Simulation summary

r2SCAN predicts that TiMnCoSi in F-43m has an electron Frohlich coupling of 0.391, an electron polaron binding of 21 meV, an electron polaron mass of 2.3 m_e, a hole Frohlich coupling of 0.207, a hole polaron binding of 11 meV and a hole polaron mass of 0.69 m_e.
r2SCAN+D3(BJ) gives Mg$_6$Te$_5$S in Pm (remark: doubtful: it includes the strain energy of another functional's geometry) an energy of formation of -1.12 eV/atom.
r2SCAN predicts that alpha-Sr$_2$Cu(BO$_3$)$_2$ (at 600 K) has a frequency below which heat is carried (50%) of 53 cm-1 and a frequency below which heat is carried (90%) of 164 cm-1.
r2SCAN+rVV10 predicts that Si$_{0.214}$B$_{0.243}$N$_{0.543}$:H glass (30 at.% H, mass density 1.950 g cm⁻³) (remark: a learned potential made the glass) has a harmonic heat capacity (100 K) of 0.254 J/(g K), a harmonic heat capacity (150 K) of 0.433 J/(g K), a harmonic heat capacity (200 K) of 0.609 J/(g K), a harmonic heat capacity (250 K) of 0.775 J/(g K), a harmonic heat capacity (300 K) of 0.926 J/(g K) and a harmonic heat capacity (400 K) of 1.18 J/(g K).
optB88-vdW predicts that a (0001) film of Mg6Ir2Rh (about 8 Å thick (on the ordered crystal's own axes), with Hg for the outermost Mg) has a work function of 4.37 eV.
HSE06 predicts that SrLaO4 in Cm (+2.25% biaxial strain in the (100) plane) (remark: without LO-TO splitting) has a top optical phonon of 1210 cm-1.
r2SCAN+rVV10 predicts that SbH$_3$C$_2$O$_4$F$_6$ in Cc has a mean Bader basin volume (Sb) of 8.1 Å³, a mean Bader basin volume (H) of 1.3 Å³, a mean Bader basin volume (C) of 4.5 Å³, a mean Bader basin volume (O) of 15.6 Å³ and a mean Bader basin volume (F) of 14.8 Å³.
r2SCAN predicts that the copper gallium telluride CuGa$_2$Te$_4$ in I$\bar{4}$2m (started as I-42m) has a density of 5.748 g/cm³, a mean distance to the nearest neighbour of 2.593 Å, a lattice constant a of 5.754 Å, a lattice constant c of 12.45 Å and a shortest distance from Cu to another atom of 2.579 Å.
r2SCAN gives the Mn-Pt-Ga compound Mn$_2$Pt$_5$Ga in Pbam an elastic constant (C44) of 92.8 GPa, an elastic constant (C55) of 99.1 GPa and an elastic constant (C66) of 46.4 GPa.
r2SCAN predicts that the Ti-Ni-Al compound Ti$_2$NiAl$_3$ in P6$_3$/mmc has a volume of 14.8 Å³/atom.
r2SCAN gives Ac$_2$TiN$_3$H in Immm a hole mass (along c) of 0.46 m_e, a hole mass (along b) of 0.55 m_e and a hole mass (along a) of 1.3 m_e.
PBEsol gives powellite (calcium molybdate) (+2% uniaxial strain along [001]) a volume of 12.9 Å³/atom. As measured, unstrained CaMoO4 (I41/a) has a volume of 12.99 Å³/atom (298 K, diffraction).
r2SCAN+U gives CuV6O15 in P1 an elastic constant (C11) of 226 GPa, an elastic constant (C12) of 58.4 GPa, an elastic constant (C13) of 77.6 GPa, an elastic constant (C22) of 104 GPa, an elastic constant (C23) of 47.5 GPa and an elastic constant (C33) of 169 GPa.
PBE0 predicts that a pair made of gallium incorporated on the zinc sublattice and a zinc vacancy (Ga$_{\mathrm{Zn}}$–V$_{\mathrm{Zn}}$) in wurtzite zinc(II) oxide has a binding energy (positive if they attract) (Ga_Zn(+1) + v_Zn(0) → Ga_Zn–v_Zn(+1)) of 0.43 eV, a binding energy (positive if they attract) (Ga_Zn(+1) + v_Zn(-1) → Ga_Zn–v_Zn(0)) of 0.75 eV and a binding energy (positive if they attract) (Ga_Zn(+1) + v_Zn(-2) → Ga_Zn–v_Zn(-1)) of 1.06 eV.
r2SCAN predicts that the tin vanadium sulfide SnV$_3$S$_6$ in P6$_3$22 has a sizes of spin moments (with spin-orbit coupling, V) of 0.75 μB.
r2SCAN predicts that full-Heusler Co$_2$ZrGa has an interband ε2 (0.5 eV) of 16, an interband ε2 (0.75 eV) of 13, an interband ε2 (1 eV) of 14, an interband ε2 (1.25 eV) of 15, an interband ε2 (1.5 eV) of 17 and an interband ε2 (2 eV) of 17.
r2SCAN with spin–orbit coupling gives Be$_2$SnGeP$_4$ in I$\bar{4}$ a undoped Seebeck coefficient (a, 600 K) of -67 μV/K, a undoped Seebeck coefficient (a, 900 K) of -19 μV/K, a undoped Seebeck coefficient (c, 600 K) of 624 μV/K and a undoped Seebeck coefficient (c, 900 K) of 451 μV/K.
r2SCAN+rVV10 predicts that TlCeHgSe3 in Cmcm has a field gradient Vzz (Tl) of 3.81 ×10²¹ V/m².
r2SCAN gives the sodium lanthanum gold oxide NaLa$_4$AuO$_8$ in Cmmm a field gradient Vzz (Na) of 4.05 ×10²¹ V/m², a field gradient's asymmetry (Na) of 0.01, a quadrupole coupling size (Na) of 10.2 MHz and a highest NQR line (Na) of 5.10 MHz.
r2SCAN+rVV10 predicts that USbSe in P4/nmm has a permittivity at 633 nm (ε1) of 2.6 and a permittivity at 633 nm (ε2) of 5.4.
r2SCAN gives the vanadium ruthenium silicide VRu$_3$Si$_2$ in P4/mmm a Curie Weiss temperature of 585 K.
r2SCAN predicts that the lanthanum iridium silicide LaIrSi$_3$ in I4mm has a field gradient Vzz (La) of 3.10 ×10²¹ V/m², a field gradient's asymmetry (La) of 0.00, a quadrupole coupling size (La) of 15.5 MHz and a highest NQR line (La) of 3.31 MHz.
r2SCAN+rVV10 gives the potassium barium tin antimonide K$_2$BaSnSb$_2$ in Pmc2$_1$ a field gradient Vzz (Ba) of 12.9 ×10²¹ V/m², a field gradient's asymmetry (Ba) of 0.27, a quadrupole coupling size (Ba) of 73.4 MHz, a highest NQR line (Ba) of 37.1 MHz, a field gradient Vzz (Sn) of -13.7 ×10²¹ V/m² and a field gradient's asymmetry (Sn) of 0.26.
r2SCAN gives LaRhAsO in P4/nmm a colour CIELAB (L*) of 69, a colour CIELAB (a*) of -5, a colour CIELAB (b*) of 4 and a colour CIELAB (C*) of 6.
r2SCAN predicts that the Sr-Mg-Zn compound Sr$_2$Mg$_2$Zn$_{15}$ in R$\bar{3}$m has a mean Bader basin volume (Sr) of 18.6 Å³, a mean Bader basin volume (Mg) of 6.6 Å³ and a mean Bader basin volume (Zn) of 18.3 Å³.
WC gives Gd substituting for Cd in rock-salt CdS in Fm-3m (1 in 16) a calculated gap between filled and empty levels of 0.000 eV.
r2SCAN+rVV10 with HSE06 band edges gives triclinic HZO (001) [baddeleyite (001)] on top of rhombohedral Bi$_2$GeTe$_4$ (0001) a valence offset (film less substrate) of -2.94 eV.
HISS gives Co3Ni in Pm-3m (remark: doubtful: the cell isn't fully relaxed) a net moment of 1.69 μB/atom.
r2SCAN+rVV10 predicts that SiAlCaON glass (19.3 at.% Si, 14.4 at.% Al, 10.1 at.% Ca, 28.1 at.% O and 28.1 at.% N) (remark: a learned potential made the glass) has a Cahill-Pohl minimum thermal conductivity at 300 K of 1.3 W/(m K), a Cahill-Pohl minimum thermal conductivity at high temperature of 1.7 W/(m K), a longitudinal speed of sound of 7.73 km/s and a transverse speed of sound of 4.46 km/s.
r2SCAN+rVV10 gives bcc niobium (110) grown on β-TeO$_3$ (11$\bar{2}$0) a shortest distance across of 1.95 Å and an interface dipole of -1.90 eV.
r2SCAN predicts that the Mn-Pt-Al compound MnPtAl in P6$_3$/mmc has a density of 10.30 g/cm³, an energy above competing phases of -14 meV/atom, a cohesive energy of 5.00 eV/atom and a states at Fermi level of 0.31 per eV per atom.
r2SCAN predicts that the V-Rh-Sn compound VRhSn in F$\bar{4}$3m (remark: signs depend on the cell's orientation) has a piezoelectric stress coefficient (e14) of -1.66 C/m².